DFT results

* ordered Hf0.25Zr0.75O2 (space group I-42m), hole-type charge carriers: HSE06 + spin-orbit coupling thermoelectric power (TEP) at 600 K with doping of 1e+18 per cubic centimetre 856 uV/K, thermoelectric power (TEP) at 600 K with doping of 1e+19 per cubic centimetre 658 uV/K, thermoelectric power (TEP) at 600 K with doping of 1e+20 per cubic centimetre 460 uV/K, thermoelectric power (TEP) at 600 K with doping of 1e+21 per cubic centimetre 265 uV/K
* Ba4Nb2WO12 (space group R3m): DFT-r2SCAN (remark: signs depend on the cell's orientation) SHG coefficient d33 -3.18 pm/V, SHG coefficient d22 0.73 pm/V, SHG coefficient d31 0.27 pm/V
* Cs2KCdF6 (space group Fm-3m): DFT-r2SCAN TMF 400 K, asymptotic Curie temperature 382 K, magnon bandwidth W 2080 meV
* AgMnZrS4 (space group Imma): DFT-r2SCAN separation of the two highest valence bands in the VBM spin channel 0.30 eV
* K2AuI (space group P21/m): r2SCAN+rVV10 density of states effective mass for electrons 1.9 m0, effective DOS Nc (T = 300 K) 6.4e+19 cm^-3, energy separation between the two lowest conduction bands 0.78 eV, hole mass 2.0 m0, hole DOS mass mdh 3.6 m0, Nv at room temperature 1.7e+20 cm^-3
* Y5RhZn4 (space group P4/mmm): DFT-r2SCAN resistivity × MFP, worst axis 19.7 ×10⁻¹⁶ Ω m²
* BaMg5Si3 (space group Cmcm), electrons: HSE06 + spin-orbit coupling thermoelectric power (TEP) at room temperature with doping of 1e+18 per cubic centimetre -8 uV/K, thermoelectric power (TEP) at room temperature with doping of 1e+19 per cubic centimetre -183 uV/K, thermoelectric power (TEP) at room temperature with doping of 1e+20 per cubic centimetre -104 uV/K, thermoelectric power (TEP) at room temperature with doping of 1e+21 per cubic centimetre -23 uV/K
* LuWO4 (space group P2/c), (11-1) face, outermost layer O, subsurface 2 O, from the bulk band edges: DFT-HSE06 valence band maximum below the vacuum level 4.88 eV
* OsSi4As4 (space group P1): PET-OMAD-S (machine-learned potential) (remark: without LO-TO splitting) maximum zone-center phonon frequency (no LO-TO splitting) 446 1/cm
* PrCdSbO (space group P4/nmm): DFT-r2SCAN binding energy Eb of the Frohlich hole polaron 31 meV, Fröhlich binding energy for electrons 48 meV
* Mn(OH)Br (space group C2/m): r2SCAN+U+rVV10 max. atomic-sphere spin moment ms 4.21 μ_B
* CoNiAl2 (space group P4/mmm): rVV10 V/N 12.0 Å³ per atom
* Ti2Mn2RhIrSi2 (space group P-4m2): DFT-r2SCAN total magnetic moment per atom 0.00 μ_B/atom
* BaZn2Si2 (space group I4/mmm): DFT-r2SCAN principal EFG component Vzz at the Ba site 5.83 ×10²¹ V/m², barium electric field gradient (EFG) asymmetry parameter 0.00, absolute value of eQV_zz/h at the barium nucleus 33.3 MHz, highest nuclear quadrupole resonance frequency of barium 16.6 MHz, principal EFG component Vzz at the Zn site -1.97 ×10²¹ V/m², zinc electric field gradient (EFG) asymmetry parameter 0.00
* Zr3Ni4Bi4 (space group I-42m): DFT-HSE06 calculated Eg (direct) 1.27 eV, calculated fundamental gap including spin–orbit effects 0.58 eV, calculated Eg^dir (with SOC) 1.12 eV
* Sc3Zr3RhTe2 (space group P-62m): DFT-r2SCAN unscreened free-electron (Drude) plasma energy 2.75 eV, minimum Drude plasma frequency over polarization directions 1.24 eV, first (lowest) plasmon energy 15.81 eV, −ε1/ε2 at 633 nm 0.07, solar absorptivity of the opaque material 43 %, T_lum (film thickness 10 nm) 24 %
* Y2Au7Al12 (space group P-3): DFT-r2SCAN dNN(Au–Al) 2.58 Å, dNN(Y–Au) 3.16 Å
* CaMnPH (space group P4/nmm): DFT-r2SCAN bulk modulus B 55 GPa
* Ag2AcScSe4 (space group P2/m): r2SCAN+SOC calculated bandgap 1.28 eV
* Ba2PtRhN2 (space group Pmmm): DFT-r2SCAN ε1 at 633 nm 0.71, imaginary permittivity ε″ at 633 nm 4.1
* Cs5BaI8 (space group I-4): r2SCAN+rVV10 μ_0M_s 0.017 T, degree of spin polarisation at the Fermi energy -100 %
* rubidium vanadyl phosphate (space group P212121): r2SCAN+U and HSE06 11 component of the elastic stiffness tensor in Voigt notation 72.7 GPa, 12 component of the elastic stiffness tensor in Voigt notation 19.0 GPa, 13 component of the elastic stiffness tensor in Voigt notation 21.2 GPa, 22 component of the elastic stiffness tensor in Voigt notation 50.7 GPa, 23 component of the elastic stiffness tensor in Voigt notation 39.3 GPa, 33 component of the elastic stiffness tensor in Voigt notation 60.1 GPa
* MgSc2HfN4 (space group P2/m): r2SCAN + spin-orbit coupling (remark: The undoped crystal's own electrons and holes change the coefficient by 10 μV/K or more up to 10¹⁸ per cm³ at 300 K, up to 10²⁰ at 600 K and up to 10²⁰ at 900 K, and the second set's often at heavier doping and lower temperature too. Those values, of which some even have their sign reversed, hang on the gap, and on giving electrons and holes the same relaxation time. r2SCAN usually makes a gap too narrow. HSE06 gives these bands a gap of 0.72 eV) ratio of electrical conductivity to relaxation time along the highest-conductivity axis at room temperature without doping 0.12 ×10¹⁸ per Ω m s, ratio of electrical conductivity to relaxation time along the highest-conductivity axis at 600 K without doping 1.5 ×10¹⁸ per Ω m s, ratio of electrical conductivity to relaxation time along the highest-conductivity axis at 900 K without doping 4.7 ×10¹⁸ per Ω m s, σ/τ (no doping, second principal direction, T = 300 K) 0.11 ×10¹⁸ per Ω m s, σ/τ (no doping, second principal direction, T = 600 K) 1.5 ×10¹⁸ per Ω m s, σ/τ (no doping, second principal direction, T = 900 K) 4.6 ×10¹⁸ per Ω m s
* Mg2OsH6 (space group Fm-3m): DFT-HSE06 calculated bandgap 4.66 eV
* NiFe(PO4)2 (space group R3): r2SCAN+U per-atom electron population of the occupied O(2p) states 5.0, DOS-weighted average of E − E_VBM over occupied O 2p states -2.99 eV
* orthorhombic MgSiN2 (space group Pna21), (100) surface, ending in N over MgSi, N and N, from the bulk band edges: DFT-r2SCAN valence band maximum below the vacuum level 5.68 eV
* hafnium indium carbide MAX phase: DFT-r2SCAN total magnetic moment per atom 0.00 μ_B/atom
* GaAl6N3As4 (space group C2/m): DFT-r2SCAN lowest optical phonon frequency at Γ (imaginary shown as negative) -39.37 1/cm
* Mn3Ga (space group P4mm): DFT-r2SCAN mean Mn Bader volume 13.5 Å3, mean Ga Bader volume 16.6 Å3
* C4H12F4O2S2Sn2 (space group P-1): DFT (LDA) V/N 10.3 Å³ per atom; vs experiment: volume 11.90 Å³/atom (100 K, diffraction)
* Mg2In2SeS4 (space group P-3m1): r2SCAN+rVV10 lattice thermal conductivity along the a axis at room temperature from the Boltzmann transport equation with r2SCAN 9.04 W m-1 K-1, lattice thermal conductivity along the b axis at room temperature (BTE, r2SCAN) 9.04 W m-1 K-1, c-axis lattice thermal conductivity at room temperature from the Boltzmann transport equation with r2SCAN 1.59 W m-1 K-1, r2SCAN BTE mean free path Λ50 at 50% thermal conductivity accumulation at room temperature 41.9 nm, r2SCAN-BTE orientationally averaged lattice thermal conductivity at room temperature in the isotopically pure limit 6.62 W m-1 K-1, 4-phonon to total scattering rate ratio for heat-carrying modes (phonon BTE, r2SCAN, 300 K) 10.4 %
* Ag2SbBS4 (space group Pmn21), (010) surface, ending in 2 Ag over 2 S, from the bulk band edges: DFT-r2SCAN surface electron affinity 4.19 eV